crystal, space group, case, functional, remark, volume [Å³/atom], experimental value
ordered Mg3In0.5Ga1.5, "P21/m, no. 11", -, r²SCAN, -, 20.0, -
Cd2Be3Te5, I-4m2, -, MACE-MPA-0 (machine-learned potential), -, 27.8, -
BiSb3STe5, "R3m, no. 160", -, LDA, -, 29.8, -
CmPd3, Pm-3m, -, r²SCAN, -, 17.7, -
BaB6O, "P4/mmm, no. 123", -, r²SCAN, -, 11.5, -
BiSbTe3, "R3m, no. 160", -, rev-vdW-DF2, -, 33.8, -
Cd5Hg2S6Se, Imm2, -2% uniaxial strain along [100], r²SCAN, -, 25.9, -
Rb3InOS2, "C2/m, no. 12", -, r2SCAN+rVV10, -, 29.4, -
intermetallic Cr2FeRh9, "P4/mmm, no. 123", -, r²SCAN, -, 13.5, -
intermetallic Sr2Cu3In, "Fmmm, no. 69", -, r²SCAN, -, 24.9, -
ordered Mg0.25Cd0.75Te, "R3m, no. 160", -, vdW-DF-C09, -, 34.4, -
nickel palladium sulfide Ni2PdS4, "Cmmm, no. 65", pressure: 6 GPa, optB88-vdW, -, 15.0, -
2H-VSe2, -, -, r2SCAN+D3(BJ), -, 20.4, -
CaMg3O4, Pmmm, -, r²SCAN, -, 10.5, -
cobalt boride Co2B3, "P63/mmc, no. 194", -, r²SCAN, -, 7.9, -
alpha-BiB3O6, "C2, no. 5", -, PBE, it relaxed far from the starting structure, 12.4, volume 11.13 Å³/atom (diffraction)
intermetallic V9Mn4Ru11, "Cmmm, no. 65", -, r²SCAN, -, 13.6, -
ordered AuBSe1.5S0.5, "C2, no. 5", -, r²SCAN, -, 18.1, -
Re3Se4Cl, "P-1, no. 2", -, r2SCAN+rVV10, -, 22.2, -
rubidium gallium bromide RbGaBr6, "P1, no. 1", -, r²SCAN, -, 39.4, -
titanium gallium antimonide TiGaSb, "P4/nmm, no. 129", -, PET-OMat-S (machine-learned potential), -, 19.4, -
holmium iron oxide Ho2Fe2O7, "Fd-3m, no. 227", -, r2SCAN+U, -, 11.3, -
potassium chromium tin bromide KCrSn2Br8, "P-1, no. 2", -, r2SCAN+U+rVV10, -, 31.3, -
intermetallic Sr2CaPd4In3, "P-4m2, no. 115", -, r²SCAN, -, 24.5, -